Simulation summary

Cu2Al3 [P-3m1] by DFT (r2SCAN) -> rigidity modulus 65.3 GPa, Young's modulus E 165 GPa, transverse contraction ratio 0.27, crystallographic density Dx 4.75 g cm⁻³, bulk modulus 118 GPa, universal anisotropy index A^U 1.1
VTi2Hg6S6 [R-3, rhombohedral], double counting: fixed, bands: r2scan, kelvin: 600 by r²SCAN+DMFT at 600 K with a fixed double counting -> magnetic-ion contribution to the states at the poorer edge of the DMFT gap (0 if there is no gap or a wide band sets it) 0.00 %
Mg3RbKGeP4 [P2, monoclinic], +2.4% axial strain along [001] at fixed cross-section by DFT (r2SCAN) -> energy relative to the unstrained structure 1.580 meV per atom, applied uniaxial stress (σ > 0 for tension) 0.810 GPa
LuAsO3 [Pnma] by DFT (r2SCAN) -> crystallographic density Dx 7.51 g cm⁻³, decomposition energy ΔEd (compound minus competing phases) 77 meV per atom, cohesive energy (E_coh) 5.70 eV per atom
Cu2HfSe3 [C2/m] by r²SCAN + SOC (remark: The undoped crystal's own electrons and holes change the coefficient by 10 μV/K or more up to 10¹⁸ per cm³ at 600 K and up to 10¹⁹ at 900 K, and the second set's often at heavier doping and lower temperature too. Those values, of which some even have their sign reversed, hang on the gap, and on giving electrons and holes the same relaxation time. r2SCAN usually makes a gap too narrow) -> thermopower S (undoped, best-conducting direction, 600 K) -130 μV K⁻¹, thermopower S (undoped, best-conducting direction, 900 K) -148 μV K⁻¹, undoped Seebeck coefficient along the second-best conducting direction at 600 K -405 μV K⁻¹, undoped Seebeck coefficient along the second-best conducting direction at 900 K -260 μV K⁻¹
Hf3TeSe [I4mm] by r²SCAN+rVV10 -> crystallographic density Dx 10.89 g cm⁻³, decomposition energy ΔEd (compound minus competing phases) 26 meV per atom, cohesive energy (E_coh) 5.94 eV per atom, total DOS at the Fermi energy 0.36 per eV per atom
DyPdBi [F-43m], at 600 K by DFT (r2SCAN) -> lattice thermal conductivity 3.3 W m-1 K-1, lattice thermal conductivity κ_pure of isotopically pure material 3.3 W m-1 K-1, phonon thermal conductivity κph in grains of size 100 nm 2.4 W m-1 K-1, phonon thermal diffusivity 2.0 mm²/s, constant-volume volumetric heat capacity ρc_v 1.67 MJ/(m³ K), Cv-weighted anharmonic phonon linewidth as % of frequency 1.9
ZrGeTe4 [Cmc2_1, orthorhombic], iodine replacing tellurium (I_Te), Wyck. 4a, frac. coords. 0 0.22 0.42 by r²SCAN+rVV10 with HSE06 band edges -> donor level (+/0) above Ev 0.72 eV, donor level (+/0) below Ec 0.02 eV
In4NiLa [Pmma, orthorhombic] by DFT (r2SCAN) -> real part of the dielectric function at 633 nm -8.2, imaginary relative permittivity (2nk) at 633 nm 24
OsTiTe [F-43m, cubic] by DFT-PBEsol (remark: doubtful) -> average high-frequency dielectric constant 20.08, average κL at 300 K 21.74 W m-1 K-1, isotopically pure lattice thermal conductivity κ_pure at 300 K, averaged over x, y and z 22.36 W m-1 K-1, zero-frequency electronic refractive index (directional average) 4.481
SnGa2Cl8 [C2/m, monoclinic] by r²SCAN+rVV10 -> average electron effective mass 1.70 mₑ
ReTlOBr4 [C2/m, monoclinic] by r²SCAN+rVV10 -> average QTAIM charge of Tl 0.69 e, average QTAIM charge of Re 1.98 e, average QTAIM charge of O -1.00 e, average QTAIM charge of Br -0.42 e
Ca2Ge [Fm-3m], Ga on Ge's site by DD-RSH-CAM -> donor level (+/0) above Ev 0.56 eV, donor level (+/0) below Ec 0.54 eV, acceptor level (0/−) above Ev 0.91 eV, acceptor level (0/−) below Ec 0.19 eV
SrRhZnSn2 [P4/nmm] by DFT (r2SCAN) (remark: metallic, and in good metals electrons carry most of the heat) -> Pugh ratio (K/G) 3.36, longitudinal wave velocity 3.78 km/s, shear wave velocity 1.74 km/s, average acoustic velocity 1.96 km/s, θ_Debye 205 K, minimum lattice thermal conductivity 0.50 W m-1 K-1
monoclinic HfO2, magnesium-magnesium pair (Mg_Hf–Mg_Hf) by DFT (r2SCAN) (remark: Mg_Hf–Mg_Hf(-4) may not be converged) -> metastable transition level (3−/4−) above Ev 1.09 eV
BaTiSi3O9(11-20)/SiSe2(100) by r²SCAN+rVV10 -> work of separation 0.269 J/m2, shortest interfacial contact distance 2.77 Å, interface dipole (ID) 0.499 eV
Ta7BiO19 [P-6c2, hexagonal] by r²SCANh -> high-frequency dielectric constant 5.14, lowest optical phonon frequency at Γ 41 cm⁻¹, highest Γ-point phonon frequency including LO–TO splitting 1009 cm⁻¹
Ca3CrO6 [R3] by MACE-MPA-0 (machine-learned potential) -> elastic stiffness coefficient c44 24.13 GPa, ν (Hill average) 0.349, aggregate compressional wave velocity VP 5.764 km/s, shear sound speed (polycrystalline) 2.777 km/s, elastic Debye temperature θD 394.7 K
InNi3Rb2F12 [R-3m, rhombohedral] by r²SCAN+U -> electric field gradient Vzz at Rb -0.25 ×10²¹ V/m², Rb quadrupolar asymmetry parameter ηQ 0.00, Rb quadrupolar coupling constant CQ (absolute value) 0.806 MHz, frequency of the uppermost Rb NQR line 0.403 MHz, electric field gradient Vzz at Ni -2.03 ×10²¹ V/m², Ni quadrupolar asymmetry parameter ηQ 0.21
SbSBr [Pnma, orthorhombic], geometry: r2SCAN-rVV10 by an optimally tuned hybrid with spin-orbit coupling -> calculated lowest direct bandgap 2.60 eV; vs experimental value: band gap 2.2 eV
Mo3Nb6Ta [P2_1/m, monoclinic] by DFT (r2SCAN) -> density of states at the Fermi level with spin-orbit coupling 0.93 per eV per atom
Co4FeY [F-43m, cubic] by DFT (r2SCAN) -> crystallographic density Dx 7.75 g cm⁻³, decomposition energy ΔEd (compound minus competing phases) 149 meV per atom, cohesive energy (E_coh) 4.63 eV per atom, total DOS at the Fermi energy 1.02 per eV per atom
SnInCu4Mn2 [R-3m, rhombohedral] by DFT (r2SCAN) -> electric field gradient Vzz at Mn 0.07 ×10²¹ V/m², Mn quadrupolar asymmetry parameter ηQ 0.00, Mn quadrupolar coupling constant CQ (absolute value) 0.519 MHz, frequency of the uppermost Mn NQR line 0.156 MHz, electric field gradient Vzz at Sn 0.20 ×10²¹ V/m², Sn quadrupolar asymmetry parameter ηQ 0.00
Ba6Zn6Ge3SnSi2 [P-62m] by DFT-PBEsol -> formation energy per atom -0.46 eV per atom
Zr8Y2O19 [P-4m2, tetragonal] by DFT (r2SCAN) -> ⟨ε∞⟩ 4.94
CdZnS2 [Pmc21], (010) surface, ending in S over Zn by DFT (r2SCAN) -> displacement of surface sulfur atoms away from the middle of the slab 0.14 Å
Tl2KCsBr4 [P2/m, monoclinic] by r²SCAN+rVV10 -> formation energy relative to the convex hull 46 meV per atom, cohesive energy (E_coh) 2.98 eV per atom, crystallographic density Dx 4.84 g cm⁻³, spin-orbit-corrected formation energy per atom -1.396 eV per atom
NiCo2W [P4/mmm, tetragonal] by DFT (r2SCAN) -> imaginary part of the dielectric constant due to interband transitions at 3 eV 28, imaginary part of the dielectric constant due to interband transitions at 5 eV 7.8
amorphous SiO2, Sn on Si's site, mean over sites by hybrid DFT (HSE06) (remark: this method missed its lab check; a learned potential made the glass; HSE06 spreads holes too much in silica) -> vertical transition level (+1 → 0) relative to the valence band maximum 1.77 eV, +1 → 0 charge transition level below the conduction band bottom, atoms fixed in the relaxed structure of charge state +1 5.72 eV, vertical transition level (0 → -1) relative to the valence band maximum 7.37 eV, 0 → -1 charge transition level below the conduction band bottom, atoms fixed in the relaxed structure of charge state 0 0.12 eV, vertical transition level (-1 → 0) relative to the valence band maximum 3.62 eV, -1 → 0 charge transition level below the conduction band bottom, atoms fixed in the relaxed structure of charge state -1 3.87 eV
Nb(110)/Nb3S4(10-10) by r²SCAN+rVV10 -> work of separation 3.34 J/m2, shortest interfacial contact distance 2.50 Å, Φ(Nb) − Φ(Nb3S4) -0.49 eV
Pt3Ni4CoW4 [Pmm2, orthorhombic] by DFT (r2SCAN) -> net magnetization 0.00 μ_B/atom
Au2MgSc [P4/mmm, tetragonal] by hybrid DFT (HSE06) -> elastic stiffness coefficient c33 121.5 GPa, elastic stiffness coefficient c44 45.17 GPa, ν (Hill average) 0.316, aggregate compressional wave velocity VP 3.682 km/s, shear sound speed (polycrystalline) 1.909 km/s, elastic Debye temperature θD 239.2 K